DFT results

| crystal | symmetry | case | functional | remark | result | measured |
|---|---|---|---|---|---|---|
| LiVO3 | Ama2 | - | r2SCAN+rVV10 | - | bulk modulus 39 GPa | - |
| LiBGeO4 | I-4, tetragonal | - | PET-OMat-S+D3(BJ) (machine-learned potential) | - | mean lattice thermal conductivity at 300 K 20.21 W/(m K); lattice thermal conductivity across the c axis at 300 K 19.84 W/(m K); lattice thermal conductivity along the c axis at 300 K 20.96 W/(m K); mean lattice thermal conductivity at 300 K with a single isotope of each element 21.08 W/(m K) | - |
| NiCrSi | Pnma, orthorhombic | no spin | r2SCAN meta-GGA | - | bulk modulus 229 GPa | - |
| HfGeSi | Cmcm | compare: mixture | DFT-LDA | - | volume in LDA 16.26 Å³ per atom; formation energy in LDA -0.619 eV per atom | - |
| PbF2 | Fm-3m | at 10 GPa | PET-OMAD-S (machine-learned potential) | - | volume 15.4 Å³ per atom | PbF2 (Fm-3m) at ambient pressure: volume 17.38 Å³/atom (diffraction) |
| ScGeBO5 | C2/c | - | HSE06 hybrid DFT | - | calculated least direct gap 6.17 eV | - |
| Zn3LuCsSe5 | R3m, rhombohedral | - | r2SCAN+rVV10 | - | calculated least direct gap 2.07 eV | - |
| indium tellurate (In2TeO6) | P4_2/mnm, tetragonal | - | DD-RSH-CAM | - | calculated band gap by DD-RSH-CAM 3.91 eV | - |
| SnHf3C | Pm-3m, cubic | - | DFT (PBEsol) | - | formation energy -0.50 eV per atom | - |
| TaCu3Te3S | R3m, rhombohedral | - | r2SCAN meta-GGA | - | formation energy -0.42 eV per atom | - |
| Pr4As3 | I-43d | - | r2SCAN meta-GGA | 4f moments left out | magnetic moment 0.00 μB per atom | - |
| CrZrB4 | Cmmm, orthorhombic | - | DFT (PBE) | - | volume 9.0 Å³ per atom | - |
| K2CeF6 | P-62m | - | r2SCAN meta-GGA | - | density 4.04 g/cm³; energy above competing phases -15 meV/atom; cohesive energy 4.86 eV/atom | - |
| CrScN2 | R-3m, rhombohedral | - | DFT (PBE) | - | density 5.21 g/cm³; energy above competing phases -10 meV/atom; cohesive energy 5.92 eV/atom | - |
| Co6YCeB4 | P6/mmm, hexagonal | - | r2SCAN meta-GGA | - | largest atomic moment 0.68 μB; magnetisation 0.06 T; size of the spin polarisation at Fermi level 11 %; lead of parallel spins over the best other order -18 meV per magnetic atom | - |
| MgSrSi | Pnma, orthorhombic | - | LAK | - | volume 25.3 Å³ per atom | - |
| Cu7Ag2O8 | C2/m, monoclinic | - | r2SCAN meta-GGA | - | volume 11.4 Å³ per atom | - |
| tungsten difluoride dioxide (WO2F2) | Cmcm, orthorhombic | ultrathin sheet, 2 layers | rev-vdW-DF2 | - | cleavage energy 0.28 J/m² | - |
| ScCu2O4 | P4_2/mmc, tetragonal | - | r2SCAN meta-GGA | - | calculated band gap 0.00 eV | - |
| MoWSi4 | Cmme, orthorhombic | - | DFT (PBE) | - | lattice constant a 4.563 Å; lattice constant b 7.877 Å; lattice constant c 9.124 Å; density 7.942 g/cm³; mean distance to the nearest neighbour 2.609 Å; shortest distance between two atoms 2.600 Å | - |
| lizardite-type Co3Si2O9H4 | P31m, trigonal | - | r2SCAN meta-GGA | - | density 3.51 g/cm³; energy above competing phases 15 meV/atom; cohesive energy 4.98 eV/atom | - |
| GaAs, doped with 10^16.6 cm⁻³ Mg, grown at 700 °C with anion share 0.5 | - | - | VASP (PBEsol with hybrid band edges) | - | log10 of the holes per cm³ 16.59; acceptor level 0.0203 eV; log10 of the compensating charge per cm³ 13.08; log10 of the solubility per cm³ 18.31; supersaturation -0.653 eV | - |
| NiB | Cmcm | - | DFT (PBEsol) | - | lattice constant a 2.892 Å; lattice constant b 7.306 Å; lattice constant c 2.968 Å; density 7.361 g/cm³; mean distance to the nearest neighbour 1.935 Å; shortest distance from B to its first shell of neighbours 1.787 Å | a = 2.925, b = 7.396, c = 2.966 Å (diffraction, on the paper's own axes), density 7.13 g/cm³ (CrB type) |
| AlO4N | P2_1/m, monoclinic | - | r2SCAN+rVV10 | - | highest vibration at Γ, without the longitudinal shift 1640 cm⁻¹; strongest Raman line between 120 and 400 cm⁻¹ 133 cm⁻¹; scattering efficiency of the strongest Raman line between 120 and 400 cm⁻¹ 49.5 10⁻⁹ per cm and steradian; scattering efficiency of all the Raman lines between 120 and 400 cm⁻¹, longitudinal ones aside 100.3 10⁻⁹ per cm and steradian; share of the strongest Raman line between 120 and 400 cm⁻¹ in the spectrum's area 13 % | - |